First-principles data

1. yttrium copper oxide YCu$_{6}$O$_{8}$ in Fm$\bar{3}$m: r²SCAN+U largest atomic moment 0.60 μB, magnetisation 0.06 T, size of the spin polarisation at Fermi level 49 %, lead of parallel spins over the best other order -29 meV per magnetic atom
2. UNi$_{2}$ intermetallic in P6$_{3}$/mmc: r2SCAN (remark: the magnetic order is undecided) largest atomic moment 1.54 μB, magnetisation 0.00 T, size of the spin polarisation at Fermi level 0.00 %, lead of parallel spins over the best other order -4 meV per magnetic atom [experiment: saturation moment per atom 0.0433 μB (Laves phase, 5 K, from approach to saturation fit)]
3. Co7As in P-6m2: r2SCAN largest atomic moment 1.92 μB, magnetisation 1.58 T, size of the spin polarisation at Fermi level 59 %, lead of parallel spins over the best other order 123 meV per magnetic atom
4. titanium oxide Ti$_{10}$O$_{19}$ in P$\bar{1}$: r2SCAN (remark: the magnetic order is undecided) largest atomic moment 0.26 μB, magnetisation 0.04 T, size of the spin polarisation at Fermi level 79 %, lead of parallel spins over the best other order -3 meV per magnetic atom
5. Ti$_{2}$AsS in P$\bar{6}$m2: r2SCAN largest atomic moment 0.26 μB, magnetisation 0.15 T, size of the spin polarisation at Fermi level 76 %, lead of parallel spins over the best other order 10 meV per magnetic atom
6. strontium gadolinium oxide Sr$_{2}$Gd$_{2}$O$_{5}$ in R$\bar{3}$m: r2SCAN largest atomic moment 6.83 μB, magnetisation 0.00 T, lead of parallel spins over the best other order -4 meV per magnetic atom
7. AlCrP$_{2}$O$_{2}$N$_{4}$ in Pmc2$_{1}$: r2SCAN largest atomic moment 2.37 μB, magnetisation 0.00 T, lead of parallel spins over the best other order -118 meV per magnetic atom
8. Zr4V4Ge3Si in Pmmn: r2SCAN largest atomic moment 0.77 μB, magnetisation 0.00 T, size of the spin polarisation at Fermi level 0.00 %, lead of parallel spins over the best other order -6 meV per magnetic atom
9. iron aluminum silicide Fe$_{5}$Al$_{4}$Si in C2/m: r2SCAN largest atomic moment 1.99 μB, magnetisation 0.00 T, size of the spin polarisation at Fermi level 0.00 %
10. lutetium scandium chromium nitride Lu$_{2}$Sc$_{6}$CrN$_{9}$ in R$\bar{3}$: HSE06 largest atomic moment 2.60 μB, magnetisation 0.00 T
11. CaFeIn intermetallic in Imma: r2SCAN (remark: the magnetic order is undecided) largest atomic moment 2.88 μB, magnetisation 0.43 T, size of the spin polarisation at Fermi level 24 %, lead of parallel spins over the best other order 0.0 meV per magnetic atom
12. MnSiF$_{6}$ in R$\bar{3}$: r²SCAN+U (remark: the magnetic order is undecided) largest atomic moment 4.30 μB, magnetisation 0.00 T, lead of parallel spins over the best other order 0.0 meV per magnetic atom
13. calcium lanthanum germanide Ca$_{2}$La$_{3}$Ge$_{5}$ in Cmcm: r2SCAN (remark: the magnetic order is undecided) largest atomic moment 0.12 μB, magnetisation 0.01 T, size of the spin polarisation at Fermi level 2 %
14. Nd$_{2}$MnGa$_{6}$ intermetallic in Fm$\bar{3}$m: r2SCAN (remark: 4f moments left out) largest atomic moment 3.18 μB, magnetisation 0.18 T, size of the spin polarisation at Fermi level 3 %, lead of parallel spins over the best other order 13 meV per magnetic atom
15. lanthanum titanium ruthenium oxide LaTiRuO$_{6}$ in P312: r2SCAN largest atomic moment 1.60 μB, magnetisation 0.00 T, lead of parallel spins over the best other order -8 meV per magnetic atom
16. Sr$_{16}$Sc$_{7}$GaW$_{8}$O$_{48}$ in P$\bar{1}$: HSE06 largest atomic moment 0.39 μB, magnetisation 0.00 T, lead of parallel spins over the best other order -2 meV per magnetic atom
17. magnesium manganese platinum oxide MgMnPt$_{2}$O$_{6}$ in R3: r²SCAN+U largest atomic moment 4.10 μB, magnetisation 0.00 T, lead of parallel spins over the best other order -7 meV per magnetic atom
18. Fe3TiO6 in Pna21: r²SCAN+U largest atomic moment 3.81 μB, magnetisation 0.00 T, lead of parallel spins over the best other order -156.5 meV per magnetic atom
19. aluminum vanadium oxide Al$_{2}$VO$_{4}$ in Pmmn: r²SCAN+U largest atomic moment 2.12 μB, magnetisation 0.00 T, lead of parallel spins over the best other order -301 meV per magnetic atom
20. cobalt hafnium oxide CoHf$_{2}$O$_{5}$ in Cc: r²SCAN+U largest atomic moment 2.56 μB, magnetisation 0.00 T, lead of parallel spins over the best other order -5 meV per magnetic atom
21. YTiRuO6 in Pmn21: r2SCAN largest atomic moment 1.34 μB, magnetisation 0.00 T, lead of parallel spins over the best other order -146 meV per magnetic atom
22. Ce2MnSe4 in P21: r2SCAN largest atomic moment 4.00 μB, magnetisation 0.00 T
23. bismuth nickel titanium oxide BiNi$_{2}$TiO$_{6}$ in C2/m: r²SCAN+U+rVV10 largest atomic moment 1.15 μB, magnetisation 0.05 T, size of the spin polarisation at Fermi level 9 %, lead of parallel spins over the best other order 43 meV per magnetic atom
24. MnSi$_{6}$C$_{5}$N$_{2}$ in Pnnm: r2SCAN largest atomic moment 3.76 μB, magnetisation 0.00 T, lead of parallel spins over the best other order -365.9 meV per magnetic atom
25. manganese fluoride MnF$_{3}$ in C2/c: r²SCAN+U largest atomic moment 3.31 μB, magnetisation 0.92 T, lead of parallel spins over the best other order 8 meV per magnetic atom [experiment: ordered moment 4 μB (monoclinic, for Mn, neutron diffraction)]
26. BaIn intermetallic in Pm$\bar{3}$m: r2SCAN largest atomic moment 0.44 μB, magnetisation 0.00 T, size of the spin polarisation at Fermi level 0.00 %, lead of parallel spins over the best other order -30 meV per magnetic atom
27. erbium manganese carbide Er$_{2}$Mn$_{2}$C$_{3}$ in C2/m: r2SCAN (remark: 4f moments left out) largest atomic moment 1.73 μB, magnetisation 0.00 T, size of the spin polarisation at Fermi level 0.00 %, lead of parallel spins over the best other order -118 meV per magnetic atom
28. LiCrSi2O6 in C2/c: r²SCAN+U (remark: the magnetic order is undecided) largest atomic moment 2.40 μB, magnetisation 0.00 T, lead of parallel spins over the best other order 0.0 meV per magnetic atom [experiment: LiCrSi2O6 (monoclinic pyroxene, low-temperature, P21/c): ordered moment 2.06 μB (powder, for Cr, neutron diffraction)]
29. Ti$_{4}$Mn$_{3}$Pt intermetallic in Pmmm: r2SCAN largest atomic moment 1.31 μB, magnetisation 0.09 T, size of the spin polarisation at Fermi level 66 %
30. Sm$_{2}$Mn$_{2}$AlGe$_{2}$Si in Amm2: r2SCAN (remark: 4f moments left out) largest atomic moment 3.67 μB, magnetisation 0.00 T, size of the spin polarisation at Fermi level 0.00 %, lead of parallel spins over the best other order -51.4 meV per magnetic atom
31. Fe2Cr3O12 in Pbcn: r²SCAN+U+rVV10 largest atomic moment 3.96 μB, magnetisation 0.00 T, lead of parallel spins over the best other order -9 meV per magnetic atom
32. barium osmium oxide Ba$_{4}$Os$_{3}$O$_{12}$ in R$\bar{3}$m: r2SCAN (remark: the magnetic order is undecided) largest atomic moment 1.10 μB, magnetisation 0.00 T, size of the spin polarisation at Fermi level 0.00 %